First-principles data

r²SCAN+rVV10 gives 2H-molybdenum ditelluride (P63/mmc, #194) (spin-restricted) a calculated Eg (direct) of 1.09 eV. Experiment gives MoTe2 (P63/mmc) a smallest direct gap of 1.06 eV (roughly, as the A exciton's energy, at an unstated temperature, by spectroscopic ellipsometry, on exfoliated multilayer flakes).

hybrid DFT (HSE06) predicts that H4 Se1 Tm2 (R-3m, #166) (remark: 4f levels left out) has a calculated Eg (direct) of 2.22 eV.

hybrid DFT (HSE06) gives Cl6 Fr2 Mo1 (Fm-3m, #225) a calculated Eg (direct) of 1.64 eV.

hybrid DFT (HSE06) predicts that Cs1 I4 Rb3 (Pm-3m, #221) has a calculated Eg (direct) of 4.86 eV, a calculated Eg (with SOC) of 4.53 eV and a calculated spin-orbit-corrected direct band-gap energy of 4.53 eV.

hybrid DFT (HSE06) gives Mo1 Se1 Te1 (P63mc, #186) a calculated Eg (direct) of 1.63 eV and a calculated Eg (with SOC) of 1.12 eV.

r²SCAN+rVV10 gives Rb3Np3VS8 (R-3m) a calculated Eg (direct) of 0.38 eV and a calculated Eg (with SOC) of 0.16 eV.

r²SCAN+rVV10 predicts that Cl5 Pb2 Tl1 (P21/c, #14) has a calculated Eg (direct) of 3.65 eV and a calculated Eg (with SOC) of 3.14 eV.

hybrid DFT (HSE06) gives TbOCl (terbium oxychloride) (P4/nmm, #129) (remark: 4f levels left out) a calculated Eg (direct) of 6.42 eV.

r²SCAN+U gives ZnNiF4 (P-1) a calculated Eg (direct) of 4.26 eV.

hybrid DFT (HSE06) gives Li1 Nb13 O33 (C2/m, #12) a calculated Eg (direct) of 3.63 eV and a calculated Eg (with SOC) of 3.17 eV.

hybrid DFT (HSE06) gives S3 Sr1 Te1 (P212121, #19) a calculated Eg (direct) of 2.41 eV, a calculated Eg (with SOC) of 2.01 eV and a calculated spin-orbit-corrected direct band-gap energy of 2.34 eV.

hybrid DFT (HSE06) predicts that Cu4SiP8 (I41/a) has a calculated Eg (direct) of 2.06 eV and a calculated Eg (with SOC) of 1.90 eV.

hybrid DFT (HSE06) predicts that H5 K3 O14 P4 (C2/c, #15) has a calculated Eg (direct) of 7.39 eV and a calculated Eg (with SOC) of 7.35 eV.

hybrid DFT (HSE06) gives Ag2 Hf1 O8 P2 (P-3, #147) a calculated Eg (direct) of 4.83 eV, a calculated Eg (with SOC) of 4.68 eV and a calculated spin-orbit-corrected direct band-gap energy of 4.78 eV.

hybrid DFT (HSE06) predicts that B10 Eu1 La2 O19 (C2, #5) has a calculated Eg (direct) of 2.97 eV.

hybrid DFT (HSE06) predicts that Cs2Li2P2S6 (C2/m) has a calculated Eg (direct) of 3.84 eV and a calculated Eg (with SOC) of 3.65 eV.

hybrid DFT (HSE06) predicts that I4 Sn1 Yb1 (P2/m, #10) has a calculated Eg (direct) of 2.42 eV, a calculated Eg (with SOC) of 1.76 eV and a calculated spin-orbit-corrected direct band-gap energy of 1.76 eV.

PBE+D3 predicts that 1T-zirconium disulfide has a calculated Eg (direct) of 1.41 eV.

hybrid DFT (HSE06) gives AgNiP4O12 (C2/c) a calculated Eg (direct) of 2.37 eV.

DFT (r2SCAN) predicts that β-lithium orthotantalate has a calculated Eg (direct) of 5.22 eV and a calculated Eg (with SOC) of 5.10 eV. Experimentally, Li3TaO4 (C2/c) has a smallest direct gap of 4.85 eV (diffuse reflectance).

r²SCAN+U predicts that Fe1 Ge2 Li1 O6 (C2/c, #15) has a calculated Eg (direct) of 2.98 eV.

GW (G0W0@r²SCAN) gives Cd1 Hg1 S2 (R3m, #160) a calculated Eg (direct) of 1.12 eV, a Z(VBM) of 0.72, a CBM quasiparticle weight Z of 0.76, a calculated Eg (with SOC) of 1.09 eV and a calculated spin-orbit-corrected direct band-gap energy of 1.09 eV.

DFT (r2SCAN) predicts that Ca3 Ga1 N3 (C2/m, #12) has a calculated Eg (direct) of 2.09 eV.

hybrid DFT (HSE06) gives Ba5TaN5 (Pbcm) a calculated Eg (direct) of 2.07 eV, a calculated Eg (with SOC) of 1.90 eV and a calculated spin-orbit-corrected direct band-gap energy of 2.06 eV.